FeB-type TiSi (space group Pnma) by DFT (r2SCAN) => lowest optical-branch frequency at the BZ center (negative for an imaginary mode) 174.1 1/cm, average linear CTE at 300 K 7.755 10⁻⁶/K, macroscopic Grüneisen parameter at 300 K 1.512, isobaric heat capacity at 300 K 42.68 J/(mol K), entropy at 298.15 K 39.64 J/(mol K) [experimental value: linear thermal expansion coefficient = 8.82 10⁻⁶/K (orthorhombic), heat capacity = 45.4 J/(mol K) (298 K), standard entropy = 49 J/(mol K) (orthorhombic, 298 K)]
orthorhombic TiAl (space group Pmma, no. 51) by DFT-PBEsol => lowest optical-branch frequency at the BZ center (negative for an imaginary mode) 145.1 1/cm, average linear CTE at 300 K 9.697 10⁻⁶/K, macroscopic Grüneisen parameter at 300 K 1.444, isobaric heat capacity at 300 K 46.40 J/(mol K), entropy at 298.15 K 49.32 J/(mol K) [experimental value: TiAl (P4/mmm): heat capacity = 49.24 J/(mol K) (298 K), standard entropy = 52.3 J/(mol K) (298 K); TiAl (γ, P4/mmm): linear thermal expansion coefficient = 11 10⁻⁶/K (polycrystal, 300 K)]
monoclinic YGaAl2N4 (space group Cm, no. 8) by DFT (r2SCAN) => lowest optical-branch frequency at the BZ center (negative for an imaginary mode) 127.0 1/cm, average linear CTE at 300 K 3.300 10⁻⁶/K, macroscopic Grüneisen parameter at 300 K 0.705, isobaric heat capacity at 300 K 139.84 J/(mol K), entropy at 298.15 K 123.44 J/(mol K)
monoclinic ZrO2 (space group P21/c, no. 14) by DFT-PBEsol => lowest optical-branch frequency at the BZ center (negative for an imaginary mode) 106.2 1/cm, average linear CTE at 300 K 5.636 10⁻⁶/K, macroscopic Grüneisen parameter at 300 K 1.074, isobaric heat capacity at 300 K 56.91 J/(mol K), entropy at 298.15 K 50.25 J/(mol K) [experimental value: linear thermal expansion coefficient = 7.59 10⁻⁶/K (monoclinic, 298 to 1273 K), heat capacity = 55.5 J/(mol K) (298 K, unstabilized), standard entropy = 12.03 cal/(mol K) (α, 298 K)]
tetragonal MgZrGa2 (space group P4/mmm, no. 123) by DFT (r2SCAN) => lowest optical-branch frequency at the BZ center (negative for an imaginary mode) 128.2 1/cm, average linear CTE at 300 K 12.70 10⁻⁶/K, basal-plane linear expansion coefficient α_⊥ at 300 K 15.33 10⁻⁶/K, linear expansion coefficient α_∥c at 300 K 7.436 10⁻⁶/K, macroscopic Grüneisen parameter at 300 K 1.613, isobaric heat capacity at 300 K 95.92 J/(mol K)
half-Heusler TiPdSn (space group F-43m) by PET-OMAD-S (machine-learned potential) => lowest optical-branch frequency at the BZ center (negative for an imaginary mode) 195.1 1/cm, average linear CTE at 300 K 9.604 10⁻⁶/K, macroscopic Grüneisen parameter at 300 K 1.822, isobaric heat capacity at 300 K 71.61 J/(mol K), entropy at 298.15 K 99.60 J/(mol K)
L12 Cu3Al by DFT (r2SCAN) => lowest optical-branch frequency at the BZ center (negative for an imaginary mode) 166.3 1/cm, average linear CTE at 300 K 14.39 10⁻⁶/K, macroscopic Grüneisen parameter at 300 K 2.006, isobaric heat capacity at 300 K 95.76 J/(mol K), entropy at 298.15 K 121.24 J/(mol K) [experimental value: Cu3Al (phase not stated): heat capacity = 97.24 J/(mol K) (290 to 373 K, mean over 17-100 C)]
tetragonal TaNi2Si2 (space group I4/mmm, no. 139) by DFT (r2SCAN) => lowest optical-branch frequency at the BZ center (negative for an imaginary mode) 134.1 1/cm, average linear CTE at 300 K 8.349 10⁻⁶/K, macroscopic Grüneisen parameter at 300 K 1.923, isobaric heat capacity at 300 K 110.25 J/(mol K), entropy at 298.15 K 129.85 J/(mol K)
orthorhombic In5P2As2Sb (space group Imm2, no. 44) by PET-OMAD-S (machine-learned potential) => lowest optical-branch frequency at the BZ center (negative for an imaginary mode) 35.53 1/cm, average linear CTE at 300 K 3.770 10⁻⁶/K, macroscopic Grüneisen parameter at 300 K 0.446, isobaric heat capacity at 300 K 235.0 J/(mol K), entropy at 298.15 K 385.2 J/(mol K)
tetragonal HfNbCN (space group P4/mmm, no. 123) by PET-OMAD-S (machine-learned potential) => lowest optical-branch frequency at the BZ center (negative for an imaginary mode) 145.2 1/cm, average linear CTE at 300 K 5.784 10⁻⁶/K, basal-plane linear expansion coefficient α_⊥ at 300 K 7.089 10⁻⁶/K, linear expansion coefficient α_∥c at 300 K 3.174 10⁻⁶/K, macroscopic Grüneisen parameter at 300 K 1.594, isobaric heat capacity at 300 K 77.04 J/(mol K)
monoclinic CaWO4 (space group P2/c, no. 13) by DFT-PBEsol => lowest optical-branch frequency at the BZ center (negative for an imaginary mode) 79.85 1/cm, average linear CTE at 300 K 7.260 10⁻⁶/K, macroscopic Grüneisen parameter at 300 K 0.634, isobaric heat capacity at 300 K 113.28 J/(mol K), entropy at 298.15 K 122.16 J/(mol K) [experimental value: CaWO4 (I41/a): standard entropy = 126.4 J/(mol K) (298.15 K, evaluated compilation); CaWO4 (scheelite, I41/a): linear thermal expansion coefficient = 14.1 10⁻⁶/K (polycrystal, 298 to 1123 K, dilatometry); CaWO4 (tetragonal, I41/a): Grüneisen parameter = 1.177 (293 K, Hill average of measured adiabatic single-crystal elastic constants), heat capacity = 110 J/(mol K)]
Ga5P3As2 (space group Imm2) by DFT-PBEsol => lowest optical-branch frequency at the BZ center (negative for an imaginary mode) 64.71 1/cm, average linear CTE at 300 K 5.028 10⁻⁶/K, macroscopic Grüneisen parameter at 300 K 0.671, isobaric heat capacity at 300 K 224.8 J/(mol K), entropy at 298.15 K 292.6 J/(mol K)
HfZrO4 (space group P2/c, no. 13) by DFT-PBEsol => lowest optical-branch frequency at the BZ center (negative for an imaginary mode) 113.3 1/cm, average linear CTE at 300 K 0.628 10⁻⁶/K, macroscopic Grüneisen parameter at 300 K 0.155, isobaric heat capacity at 300 K 114.66 J/(mol K), entropy at 298.15 K 118.68 J/(mol K)
tetragonal Ta2Sn (space group I4/mmm, no. 139) by DFT (r2SCAN) => lowest optical-branch frequency at the BZ center (negative for an imaginary mode) 153.6 1/cm, average linear CTE at 300 K 6.958 10⁻⁶/K, basal-plane linear expansion coefficient α_⊥ at 300 K 5.349 10⁻⁶/K, linear expansion coefficient α_∥c at 300 K 10.18 10⁻⁶/K, macroscopic Grüneisen parameter at 300 K 1.742, isobaric heat capacity at 300 K 73.65 J/(mol K)
rhombohedral BiAlO3 (space group R3c) by DFT (r2SCAN) => lowest optical-branch frequency at the BZ center (negative for an imaginary mode) 79.72 1/cm, average linear CTE at 300 K 7.256 10⁻⁶/K, macroscopic Grüneisen parameter at 300 K 1.049, isobaric heat capacity at 300 K 95.30 J/(mol K), entropy at 298.15 K 98.05 J/(mol K)
rhombohedral CdGaSbSe (space group R3m, no. 160) by DFT-PBEsol => lowest optical-branch frequency at the BZ center (negative for an imaginary mode) 37.61 1/cm, average linear CTE at 300 K 6.585 10⁻⁶/K, basal-plane linear expansion coefficient α_⊥ at 300 K 6.390 10⁻⁶/K, linear expansion coefficient α_∥c at 300 K 6.975 10⁻⁶/K, macroscopic Grüneisen parameter at 300 K 0.727, isobaric heat capacity at 300 K 96.12 J/(mol K)
orthorhombic Hf3TiC4 (space group Pmmm, no. 47) by DFT-PBEsol => lowest optical-branch frequency at the BZ center (negative for an imaginary mode) 145.2 1/cm, average linear CTE at 300 K 5.612 10⁻⁶/K, macroscopic Grüneisen parameter at 300 K 1.624, isobaric heat capacity at 300 K 149.76 J/(mol K), entropy at 298.15 K 144.32 J/(mol K)
VIrGe (space group F-43m) by PET-OMAD-S (machine-learned potential) => lowest optical-branch frequency at the BZ center (negative for an imaginary mode) 218.5 1/cm, average linear CTE at 300 K 6.451 10⁻⁶/K, macroscopic Grüneisen parameter at 300 K 1.550, isobaric heat capacity at 300 K 69.66 J/(mol K), entropy at 298.15 K 89.43 J/(mol K)
orthorhombic HfPbO4 (space group Pmmm, no. 47) by DFT (r2SCAN) => lowest optical-branch frequency at the BZ center (negative for an imaginary mode) 46.77 1/cm, average linear CTE at 300 K 3.061 10⁻⁶/K, macroscopic Grüneisen parameter at 300 K 0.683, isobaric heat capacity at 300 K 118.44 J/(mol K), entropy at 298.15 K 134.40 J/(mol K)
TiRuRhAl (space group P4mm) by DFT-PBEsol => lowest optical-branch frequency at the BZ center (negative for an imaginary mode) 155.6 1/cm, average linear CTE at 300 K 7.264 10⁻⁶/K, basal-plane linear expansion coefficient α_⊥ at 300 K 6.985 10⁻⁶/K, linear expansion coefficient α_∥c at 300 K 7.823 10⁻⁶/K, macroscopic Grüneisen parameter at 300 K 1.780, isobaric heat capacity at 300 K 90.76 J/(mol K)
LiPdIn2 (space group Fm-3m) by PET-OMAD-S (machine-learned potential) => lowest optical-branch frequency at the BZ center (negative for an imaginary mode) 122.4 1/cm, average linear CTE at 300 K 20.25 10⁻⁶/K, macroscopic Grüneisen parameter at 300 K 2.103, isobaric heat capacity at 300 K 97.44 J/(mol K), entropy at 298.15 K 151.76 J/(mol K)
tetragonal AlB2N2P (space group I-4m2, no. 119) by DFT-PBEsol => lowest optical-branch frequency at the BZ center (negative for an imaginary mode) 277.3 1/cm, average linear CTE at 300 K 4.200 10⁻⁶/K, basal-plane linear expansion coefficient α_⊥ at 300 K 5.437 10⁻⁶/K, linear expansion coefficient α_∥c at 300 K 1.726 10⁻⁶/K, macroscopic Grüneisen parameter at 300 K 1.066, isobaric heat capacity at 300 K 86.28 J/(mol K)
tetragonal In2S2Te (space group I41md, no. 109) by DFT-PBEsol => lowest optical-branch frequency at the BZ center (negative for an imaginary mode) 27.93 1/cm, average linear CTE at 300 K 7.098 10⁻⁶/K, macroscopic Grüneisen parameter at 300 K 0.282, isobaric heat capacity at 300 K 116.85 J/(mol K), entropy at 298.15 K 201.45 J/(mol K)
δ′-NbN, under 2.5 GPa by DFT (r2SCAN) => lowest optical-branch frequency at the BZ center (negative for an imaginary mode) 177.0 1/cm, average linear CTE at 300 K 4.575 10⁻⁶/K, basal-plane linear expansion coefficient α_⊥ at 300 K 5.757 10⁻⁶/K, linear expansion coefficient α_∥c at 300 K 2.212 10⁻⁶/K, macroscopic Grüneisen parameter at 300 K 1.637, isobaric heat capacity at 300 K 37.10 J/(mol K) [experimental value: NbN (cubic, Fm-3m) at ambient pressure: linear thermal expansion coefficient = 10.1 10⁻⁶/K (293 to 1273 K); NbN (fcc, Fm-3m) at ambient pressure: linear thermal expansion coefficient = 10.1 10⁻⁶/K; NbN (phase not stated) at ambient pressure: heat capacity = 38.99 J/(mol K) (298.15 K)]